First-principles data

Compound	Space group	Case	Functional	Remark	Result	experiment
CuPd₃Sc₂	P3̄m1, trigonal	-	r2SCAN meta-GGA	-	Sc 3d PDOS at EF (states/eV/Sc atom) 0.84; Pd 4d PDOS at EF (states/eV/Pd atom) 0.20; Cu 3d PDOS at EF (states/eV/Cu atom) 0.12	-
Mn₂SiO₅	C2/c, monoclinic	-	r2SCAN+U	-	net magnetization 0.00 μ_B/atom	-
V₂HgO₆	Ccce, orthorhombic	-	r2SCAN+rVV10	-	net magnetization 0.00 μ_B/atom	-
AgY₂O₄	I4/mmm, tetragonal	-	r2SCAN meta-GGA	-	⟨V_Bader⟩(Y) 12.8 Å³; ⟨V_Bader⟩(Ag) 15.8 Å³; ⟨V_Bader⟩(O) 12.9 Å³	-
Mn₃Cs₂S₄	Ibam, orthorhombic	-	r2SCAN+rVV10	-	number of electrons in occupied 5p states per Cs atom 6.0; occupied Cs 5p band centre relative to the VBM -8.45 eV; number of electrons in occupied 3d states per Mn atom 5.4; occupied Mn 3d band centre relative to the VBM -2.39 eV; number of electrons in occupied 3p states per S atom 5.1; occupied S 3p band centre relative to the VBM -2.65 eV	-
cubic Y2O3	Ia-3	Ge on Y's site next to Zr on Y's site	HSE06 hybrid DFT	-	metastable ε(2+/+) − Ev 3.78 eV; metastable Ec − ε(2+/+) 1.88 eV; metastable ε(+/0) − Ev 2.83 eV; metastable Ec − ε(+/0) 2.82 eV	-
GaNbZr₂	P4/mmm, tetragonal	-	r2SCAN meta-GGA	-	net magnetization 0.00 μ_B/atom	-
PtAuCuIn	I-4m2	(100) surface, 6.0 Å film	DFT (PBEsol)	-	surface energy σ 1.41 J/m²	-
AlZn₇Y₂	P4̄m2, tetragonal	-	r2SCAN meta-GGA	-	formation energy per atom -0.39 eV/atom	-
TaTbO₄	C2/c, monoclinic	Ta_Tb	r2SCAN with HSE06 band edges	further charges may be stable	zero-phonon line energy E_ZPL for capture of a hole by the defect with charge +1 3.95 eV; Franck–Condon shift for hole capture at charge +1 0.94 eV; average phonon energy for hole capture in charge state +1 72 meV; S (Huang–Rhys, lower bound) for h⁺ capture at q = +1 12.9; classical barrier for nonradiative hole capture in charge state +1 2.43 eV; PL peak position for radiative hole capture by the +1 charge state 3.02 eV	-
GaLiSiO₄	Pna2₁, orthorhombic	-	r2SCAN meta-GGA	-	strongest IR peak position 908 cm-1; IIR of the strongest band 522 km/mol; total integrated IR intensity 4124 km/mol; frequency of the highest polar LO mode 1062 cm-1	-
AgZn2InS4	I-4	temperature: 900, bands: hse06, carriers: holes, doping: 19	strained cells' stresses (r2SCAN)	-	longitudinal modulus used as AMSET input 101 GPa	-
WTe₂	Pmn2₁, orthorhombic	-	r2SCAN0	-	calculated band gap Eg 0.00 eV	WTe2 (1T' monolayer, Pmn21): band gap 0.06 eV (monolayer, film, doped, ARPES)
YbOCl	R3̄m, rhombohedral	-	r2SCAN+D3(BJ)	-	volume per atom 18.3 A^3/atom	-
CsUTaS6	P312	-	r2SCAN+rVV10 shifted to the HSE06 gap	-	calculated offset of the absorption onset above the band gap 0.22 eV; energy at which direct absorption first reaches 10 per micrometre 2.43 eV; direct optical absorption coefficient α at λ = 589 nm 1.8 per μm; ideal PCE at 0.5 μm absorber thickness (direct transitions only) 18.5 %	-
In₃Pt₁₂Ti	P4/mmm, tetragonal	-	r2SCAN meta-GGA	-	volume per atom 15.9 A^3/atom	-
GaKP₂S₇	C2, monoclinic	-	r2SCAN meta-GGA	-	conduction-band density-of-states effective mass 3.0 m_0; Nc at 300 K 1.3e+20 cm⁻³; CB1–CB2 separation 0.66 eV; hole effective mass 2.1 m_0; density-of-states mass md* for holes 3.5 m_0; Nv at 300 K 1.6e+20 cm⁻³	-
CdBiO₂Cl	P2₁/m, monoclinic	electrons as charge carriers	HSE06 + spin-orbit coupling	-	maximum PF/τ at 300 K 6.0 ×10¹⁰ W/(m K² s); maximum PF/τ at 600 K 18 ×10¹⁰ W/(m K² s); maximum PF/τ at 900 K 30 ×10¹⁰ W/(m K² s)	-
glassy AlSrSiON (26.9 at.% Al, 13 at.% Sr, 6.5 at.% Si, 28.4 at.% O and 25.2 at.% N)	-	-	r2SCAN+rVV10	a learned potential made the glass	mass per unit volume 3.536 g/cm³; modulus of elasticity 125.500 GPa; mean number of nearest neighbours around a cation 4.749; mean bond distance 2.132 Å; per-atom formation energy -2.271 eV/atom	-
Ca2Bi2Se5	P-3m1	-	r2SCAN+rVV10	-	⟨V_Bader⟩(Ca) 13.8 Å³; ⟨V_Bader⟩(Bi) 24.2 Å³; ⟨V_Bader⟩(Se) 34.8 Å³	-
Sc6MgPd5	Immm	-	r2SCAN meta-GGA	-	absorption cross section per unit volume of a small sphere in water from 400 to 700 nm 28 μm²/μm³; absorption cross section per unit volume of a small sphere in water from 700 to 1350 nm 7.6 μm²/μm³	-
Ca2Rh3Bi4	Fmmm	-	r2SCAN meta-GGA	-	calculated band gap in the presence of spin-orbit coupling 0.00 eV	-
Mg₂GeI₆	P3̄1m, trigonal	-	r2SCAN+rVV10 shifted to the HSE06 gap	-	zero-frequency electronic refractive index 2.30; ε∞ 5.30; real refractive index (589 nm) 2.44; static electronic birefringence 0.071; optical birefringence at 589 nm 0.092; constringence 12	-
UFrBr₆	R3̄m, rhombohedral	-	r2SCAN+U	-	energy above the ground-state hull 0.0 meV per atom; crystal density 4.54 g/cm³	-